DFT results

CoPd3Si4 (Pm, #6), arsenic on the silicon site (site 4 of 4), 1-in-16 replacement
functional: r²SCAN
a-axis length: 5.486 Å
b lattice parameter: 3.397 Å
cell length c: 6.022 Å
mean distance between the dopant and its 8 nearest neighbours: 2.561 Å
relative change in volume per atom: 0.936 %

Ba8N2Rh (C2/m, #12)
functional: r2SCAN+rVV10
theoretical energy band gap: 0.00 eV

C16H28N6O18P4Zn2 (P-1, #2)
functional: r2SCAN+rVV10
bulk modulus: 30 GPa

AgCaInLa (F-43m, #216)
functional: r²SCAN
mean Ca Bader volume: 15.4 Å³
mean La Bader volume: 25.8 Å³
mean Ag Bader volume: 32.8 Å³
mean In Bader volume: 39.1 Å³

AlFe3Ta2 (P6_3/mmc, #194)
functional: r2SCAN with spin–orbit coupling
magnetic anisotropy constant K: 4.69 MJ/m³
magnetocrystalline anisotropy energy: 0.80 meV per magnetic atom

OsSbTa (F-43m, #216)
functional: r²SCAN
mean Ta Bader volume: 15.3 Å³
mean Os Bader volume: 22.7 Å³
mean Sb Bader volume: 21.3 Å³

Cu2S4TiZn (I-4, #82)
functional: r²SCAN
bulk modulus: 84 GPa

As4Sb2Zn3 (P2_1/c, #14)
functional: r2SCAN+rVV10
energy relative to competing phases: 7 meV atom⁻¹
cohesion energy: 2.69 eV/atom
electronic DOS g(E_F): 0.00 per eV per atom

ordered InTe0.5Se0.5 (P-6m2, #187)
functional: r2SCAN with spin–orbit coupling
remark: The undoped crystal's own electrons and holes change the coefficient by 10 μV/K or more up to 10¹⁸ per cm³ at 600 K and up to 10¹⁹ at 900 K, and the second set's often at heavier doping and lower temperature too. Those values, of which some even have their sign reversed, hang on the gap, and on giving electrons and holes the same relaxation time. r2SCAN usually makes a gap too narrow. HSE06 gives these bands a gap of 0.59 eV
intrinsic carrier concentration at room temperature: 3.6e+15 per cm³
intrinsic carrier concentration at 600 K: 3e+17 per cm³
intrinsic carrier concentration at 900 K: 1.9e+18 per cm³

scandium trifluoride (Pm-3m, #221), (100) face
functional: r²SCAN
surface ionization potential: 10.04 eV

CaAg2GeSe4 (I222)
functional: r2SCAN with spin–orbit coupling
remark: The undoped crystal's own electrons and holes change the coefficient by 10 μV/K or more up to 10¹⁸ per cm³ at 300 K, up to 10¹⁹ at 600 K and up to 10¹⁹ at 900 K, and the second set's often at heavier doping and lower temperature too. Those values hang on the gap, and on giving electrons and holes the same relaxation time. r2SCAN usually makes a gap too narrow. HSE06 gives these bands a gap of 0.63 eV
intrinsic Seebeck coefficient along the c axis at room temperature: 121 uV/K
intrinsic Seebeck coefficient along the c axis at 600 K: 91 uV/K
intrinsic Seebeck coefficient along the c axis at 900 K: 84 uV/K

K2CdBr3Cl (Immm)
functional: r2SCAN+rVV10
effective mass of electrons: 0.48 m_e

Al4W (I4/m, #87)
functional: HSE06
D(E) averaged from about 0.2 eV below to about 0.2 eV above E_F: 0.378 states/eV per atom

Mg2NdO6Sb (R-3, #148)
functional: r²SCAN
remark: 4f moments left out
magnetic moment: 0.00 μ_B/atom

Bi2O6Te (P2_1/c, #14), fluorine on the oxygen site, 4e site (0.26, 0.78, 0.1), in equilibrium with the decomposition products of the host
functional: r2SCAN with HSE06 band edges
formation energy (charge +1, Fermi level at VBM): -1.58 eV
formation energy (charge 0, Fermi level at VBM): 1.96 eV
formation energy (charge -1, Fermi level at VBM): 4.75 eV

Rb2CuCoBr6 (P-1)
functional: r2SCAN+U+rVV10
hole effective mass perpendicular to the ab plane: 0.47 m_e
hole mass 4° off the a-axis: 1.9 m_e
m_h* (4° from b): 2.1 m_e

S2SeSn3 (Immm, #71)
functional: HSE06
theoretical energy band gap: 0.00 eV

wurtzite cadmium(II) oxide
functional: r²SCAN
bulk modulus: 100 GPa
measured: CdO (Fm-3m): bulk modulus 147 GPa (powder, high-pressure X-ray diffraction)

CoIr3Sb4Se4 (R3, #146), with the lattice vectors of CoIr3Sb4Te4
functional: SevenNet-0 (machine-learned potential)
lowest q = 0 optical phonon frequency ν_opt (minus sign if imaginary): 57.20 1/cm

BaCuZn4 (C2/m, #12)
functional: r²SCAN
Ba 5d partial density of states at the Fermi level per eV per Ba atom: 1.06
Cu 3d partial density of states at the Fermi level per eV per Cu atom: 0.078
Zn 3d partial density of states at the Fermi level per eV per Zn atom: 0.007

Sr4SbS2 (Cmcm)
functional: r2SCAN+rVV10
number of interstitial electrons per formula unit: 0.33

P2/c InNbO4(110) on P-4m2 InGaAs2(100) [zincblende (110)]
functional: r2SCAN+rVV10 with HSE06 band edges
valence-band edge of InNbO4 above that of InGaAs2: -2.94 eV
conduction-band edge of InNbO4 above that of InGaAs2: 1.37 eV

HgMg2Te3 (Cc, #9)
functional: r2SCAN with spin–orbit coupling
electrical conductivity per relaxation time σ/τ of the undoped material at 900 K: 0.00041 ×10¹⁸ per Ω m s

Ba3FeN3 (P63/m)
functional: r²SCAN
elastic stiffness constant C11: 56.0 GPa
elastic stiffness constant C12: 11.4 GPa
elastic stiffness constant C13: 35.9 GPa
elastic stiffness constant C33: 100 GPa
elastic stiffness constant C44: 20.6 GPa

BaLaNO (R3m, #160)
functional: r²SCAN
E_hull: 45 meV atom⁻¹
cohesion energy: 5.50 eV/atom
theoretical density: 6.37 g/cm3

Ag2O4PTl (I-42m, #121)
functional: PBEsol
theoretical energy band gap: 1.67 eV

LiNpRbS3 (Cmcm, #63)
functional: r2SCAN+rVV10
magnitude of e²qQ/h at the Li site: 0.055 MHz
max. NQR freq. (Li): 0.031 MHz

β-lithium beryllium silicate
functional: r2SCAN+rVV10
bulk modulus: 119 GPa

AgO8W2Y (P-1, #2)
functional: HSE06
theoretical energy band gap: 3.00 eV

GeHf2O6 (P-1, #2)
functional: r²SCAN
theoretical density: 9.07 g/cm3
energy relative to competing phases: 35 meV atom⁻¹
cohesion energy: 6.86 eV/atom

BaMnNaO6Ta (F-43m, #216), (110) face
functional: r²SCAN
E_surf: 1.22 J m⁻²

TlCuZrSe3 (Cmcm)
functional: r²SCAN
shear elastic modulus: 22.8 GPa
tensile modulus: 57.6 GPa
Poisson's ratio ν: 0.26
theoretical density: 6.84 g/cm3
bulk modulus under hydrostatic loading: 37.8 GPa
A_U: 2.0